ZrBi3 intermetallic (space group Cmcm, #63) by r2SCAN+rVV10 -> Vzz(Zr) 3.48 ×10²¹ V/m², asymmetry parameter η of the Zr EFG tensor 0.37, magnitude of CQ(Zr) 14.8 MHz, position of the highest-frequency peak in the zirconium NQR spectrum 4.33 MHz
HfTa6Sn6 (space group P6/mmm) by DFT-r2SCAN -> mean interband ε″ (800–2500 nm) 36
cubic Sc2O3 (space group Ia-3), Mg on Sc's site next to a vacancy of Sc by DFT-HSE06 (remark: Mg_Sc–v_Sc(+2) can rearrange into a lower defect; the host may rearrange around Mg_Sc–v_Sc(+2); another spin is within 0.1 eV) -> μ_spin(q = +2) 2 Bohr magnetons
strontium bismuth oxide Sr5Bi2O2 (space group P4/mmm, #123), point defect S_O, 1 out of 8 by BLYP (remark: doubtful: it includes the strain energy of another functional's geometry) -> substitution energy E_sub 1.80 eV
selenium impurity on the arsenic site at the Al(001)/GaAs(001) interface, arsenic-terminated, 1.56×10¹⁴ cm⁻² by DFT-HSE06 (remark: an idealized interface; the same calculation in r2SCAN failed its lab check on Si and Ge) -> ΔE (substituting for As in bulk GaAs, relative to the main interface site) 1.01 eV, E_rel (replacing As, GaAs atomic layer 3, ref. main interface site) 0.32 eV, E(As site, 1st atomic layer of GaAs) − E(main interface site) 0.00 eV
LaAg3(CN)6·3H2O (space group P6_3/mcm, #193) by r2SCAN+rVV10 -> convex hull distance ΔE_hull 321 meV/atom, cohesive energy per atom 4.82 eV/atom, crystal density 3.25 g/cm³
ScB2C (space group Pbam, #55) by DFT-r2SCAN -> elastic modulus c11 510 GPa, elastic modulus c12 137 GPa, elastic modulus c13 47.3 GPa, elastic modulus c22 638 GPa, elastic modulus c23 48.6 GPa, elastic modulus c33 308 GPa
titanium nickel silicide TiNi2Si6 (space group P-3m1, #164), (0001) biaxial strain, ε = -3% by DFT-HSE06 -> average DOS within approximately ±0.2 eV of the Fermi level 0.242 states/eV per atom
strontium magnesium fluoride SrMg2F6 (space group P-31m, #162) by DFT-r2SCAN -> mean force-constant self-term for Sr 124 N/m, mean force-constant self-term for Mg 213 N/m, mean force-constant self-term for F 110 N/m
FeRhCu intermetallic (space group P4/nmm, #129) by DFT-r2SCAN -> unscreened plasma energy of the conduction electrons 5.39 eV, smallest principal value of unscreened ħω_p 4.96 eV, negative of the ratio of the real to the imaginary part of the permittivity at 633 nm 0.33, fraction of incident sunlight absorbed by an opaque specimen 35 %, fraction of daylight transmitted by a 10-nm-thick film 18 %, hyperbolic bandwidth 0.00 eV
strontium gallium antimonide Sr3GaSb3 (space group Cmce, #64) by r2SCAN+rVV10 shifted to the HSE06 gap -> refractive index in the long-wavelength limit 3.21, electronic dielectric constant 10.3, RI at 589 nm 3.83, birefringence Δn at long wavelengths 0.126, Δn(589 nm) 0.381, absorption threshold for vertical transitions at α = 1 μm⁻¹ 1.15 eV
CdMg2GeO4 (space group Cm, #8) by DFT-r2SCAN (remark: doubtful) -> hole effective mass mh* harmonically averaged over directions 1.830 mₑ
double perovskite ScKCs2Cl6 by r2SCAN+rVV10 -> nearest-neighbour Sc–Cl distance 2.48 Å, nearest-neighbour K–Cl distance 2.93 Å, nearest-neighbour Cs–Cl distance 3.83 Å
Cs2Rb2ZnBi2 intermetallic (space group R-3m, #166) by r2SCAN+rVV10 -> convex hull distance ΔE_hull 16 meV/atom, cohesive energy per atom 1.91 eV/atom, crystal density 4.25 g/cm³, formation energy with SOC -0.475 eV/atom
sodium aluminum selenide NaAlSe2 (space group I-42d, #122) by DFT-r2SCAN -> crystal density 3.30 g/cm³, energy above the convex hull of competing phases -61 meV/atom, cohesive energy per atom 3.66 eV/atom
Nb4Co5Sb5 (space group I-4) by DFT-r2SCAN -> ratio of bulk modulus to shear modulus 1.83, longitudinal sound velocity 5.62 km/s, S-wave velocity VS 3.16 km/s, average sound speed v_avg 3.52 km/s, TD 398 K, lower limit of lattice thermal conductivity 0.96 W/m-K; vs experimental value: Nb0.8CoSb (alloy, F-43m): mean speed of sound = 3.312 km/s (98% dense, 295 K, normal and shear ultrasonic measurements), Debye temperature = 385 K (98% dense, from elastic constants, tabulated with the ultrasonic sound velocity)
lead calcium sulfide PbCa3S4 (space group Cmmm, #65) by BEEF-vdW -> hole effective mass mh* harmonically averaged over directions 0.723 mₑ
La5AsS5 (space group C2/m, #12) by r2SCAN+rVV10 -> (ρλ)_max (worst transport axis) 38.0 ×10⁻¹⁶ Ω m²
Ba6RhPtAu2 (space group R3) by DFT-r2SCAN -> elastic modulus c15 0.7 GPa
a-Fe59B32Hf9 by DFT-r2SCAN (remark: a learned potential made the glass) -> volumetric mass density 8.29 g/cm³
ErAl3(BO3)4 (space group R32) by DFT-r2SCAN -> phonon cutoff frequency 1468 cm-1, highest zone-centre LO frequency 1468 cm-1, average phonon wavenumber 587 cm-1, TD derived from the average phonon frequency 1125 K, max. phononic bandgap width 204 cm-1, zero-point energy 109.1 meV/atom
SnP2O7 (stannic pyrophosphate) (space group P-1, #2) by DFT-r2SCAN -> calculated bandgap 5.08 eV
CaMn2Bi2 intermetallic (space group P2_1/m, #11) by DFT-PBEsol (remark: not the ground state) -> net magnetization 1.34 μB/atom
AlZn2Pt2NiZr3 (space group Amm2, #38) by DFT-r2SCAN -> (ρλ)_max (worst transport axis) 41.9 ×10⁻¹⁶ Ω m²
cubic antiperovskite Ca3GeO, electron transport by r2SCAN+SOC (remark: The undoped crystal's own electrons and holes change the coefficient by 10 μV/K or more up to 10¹⁹ per cm³ at 600 K and up to 10¹⁹ at 900 K, and the second set's often at heavier doping and lower temperature too. Those values, of which some even have their sign reversed, hang on the gap, and on giving electrons and holes the same relaxation time. r2SCAN usually makes a gap too narrow. HSE06 gives these bands a gap of 0.44 eV) -> Seebeck coefficient S at T = 900 K and doping concentration 1e+18 cm⁻³ 18 uV/K, Seebeck coefficient S at T = 900 K and doping concentration 1e+19 cm⁻³ -109 uV/K, Seebeck coefficient S at T = 900 K and doping concentration 1e+20 cm⁻³ -148 uV/K
SnAg3Se2S2 (space group C2, #5) by r2SCAN+rVV10 -> optical absorption per unit volume of a small spherical particle in water between 400 and 700 nm 8.1 μm²/μm³, optical absorption per unit volume of a small spherical particle in water between 700 and 1350 nm 15 μm²/μm³
SnGeSe2 (space group P21/m), sheet, 1 layer by rVV10 -> cleavage energy Ecl 0.51 J/m^2
potassium lithium tin fluoride KLiSnF4 (space group P2_1/m, #11) by DFT-HSE06 -> calculated bandgap 3.93 eV
MgGeB2O6 (space group R-3, #148), absolute temperature 600 K by DFT-r2SCAN -> frequency at which the normalised accumulated lattice thermal conductivity reaches 50% 134 cm-1, frequency at which the normalised accumulated lattice thermal conductivity reaches 90% 338 cm-1
bismuth iron titanium oxide Bi7Fe3Ti3O21 (space group Cm, #8) by DFT-HSE06 -> calculated bandgap 3.35 eV
VCuPd2 intermetallic (space group I-4m2, #119) by PBEsol+DMFT -> largest persistent d-electron local moment in the paramagnet 1.627 Bohr magnetons, largest instantaneous d-shell magnetic moment 2.445 Bohr magnetons, m*/m_band 2.627
titanium tantalum carbide TiTa5C3 (space group C2/m, #12), (010) surface plane by DFT-r2SCAN -> surface energy γ 3.08 J/m^2